Simulation summary

crystal; space group; theory; result; measured
AgRhF6; P21/c; DFT-r2SCAN; Js 0.21 T; -
Sc2AgGa3; Pmm2; DFT-r2SCAN; "Js 0.025 T; spin polarisation P(EF) -14 %"; -
LiZn2Mn3O8; C2/m; r2SCAN+U; Js 0.83 T; -
Rb3NpPu2S6; C2/m; r2SCAN+rVV10; Js 0.48 T; -
Sr3CdIrO6; R-3c; DFT-r2SCAN; Js 0.075 T; -
RbCr3F9; P6/mmm; r2SCAN+U; "Js 0.63 T; spin polarisation P(EF) 100 %"; -
NpSb; P4/mmm; r2SCAN+rVV10; "Js 0.93 T; spin polarisation P(EF) 63 %"; -
Ta6Cr5Mn; Immm; DFT-r2SCAN; "Js 0.26 T; spin polarisation P(EF) -63 %"; -
NbMnNi2; P4/mmm; DFT-r2SCAN; "Js 0.43 T; spin polarisation P(EF) -89 %"; -
Fe3Ni7; C2/m; DFT-r2SCAN; "Js 1.51 T; spin polarisation P(EF) -53 %"; Fe0.3Ni0.7 (alloy, Fm-3m): saturation moment per atom = 1.26 μB (magnetisation)
CoFe5(PO4)6; R3; r2SCAN+U; Js 0.027 T; -
CuV2Se2S2; F-43m; DFT-r2SCAN; Js 0.28 T; -
Ni6GaAs; P4/mmm; DFT-r2SCAN; "Js 0.052 T; spin polarisation P(EF) -45 %"; -
Sr10CoFe4Mo5O30; P1; r2SCAN+U; Js 0.24 T; -
MoFe4Ru; F-43m; DFT-r2SCAN; "Js 1.54 T; spin polarisation P(EF) -54 %"; -
Tl2Mn3S6; C2/m; DFT-r2SCAN; "Js 0.53 T; spin polarisation P(EF) 100 %"; -
ordered Ba0.2Sr0.4Ca0.4; P4/mbm; DFT-r2SCAN; "Js 0.030 T; spin polarisation P(EF) -6 %"; -
Ba8PtIn2; C2/m; DFT-r2SCAN; "Js 0.040 T; spin polarisation P(EF) -17 %"; -
Na5AmNbP4; Cc; DFT-r2SCAN; Js 0.30 T; -
LaYBi; P4/nmm; r2SCAN+rVV10; "Js 0.012 T; spin polarisation P(EF) -43 %"; -
SrLa2Pt; R3m; DFT-r2SCAN; Js 0.023 T; -
Y5Ir2Bi; I4/mcm; DFT-r2SCAN; "Js 0.022 T; spin polarisation P(EF) -4 %"; -
LiSrCuF6; P312; DFT-r2SCAN; Js 0.20 T; -
Sr2P; R-3m; r2SCAN+rVV10; "Js 0.077 T; spin polarisation P(EF) 33 %"; -
RbMnThSe3; Cmcm; r2SCAN+rVV10; "Js 0.27 T; spin polarisation P(EF) -100 %"; -
Ba5Zn2Sn; I4/mcm; DFT-r2SCAN; "Js 0.025 T; spin polarisation P(EF) 28 %"; -
CeMn2GaO6; R3; r2SCAN+U; Js 0.92 T; -
C10H10Cl6CoN2; P-1; r2SCAN+rVV10; Js 0.090 T; -
NaLiRhCl6; P-31c; DFT-r2SCAN; "Js 0.058 T; spin polarisation P(EF) -100 %"; -
CaMnTi(PO4)3; Cc; r2SCAN+U; Js 0.20 T; -
CuMnGaO4; P4122; r2SCAN+U; Js 0.48 T; -
Sr2RuTaO6; C2/m; DFT-r2SCAN; "Js 0.093 T; spin polarisation P(EF) -100 %"; -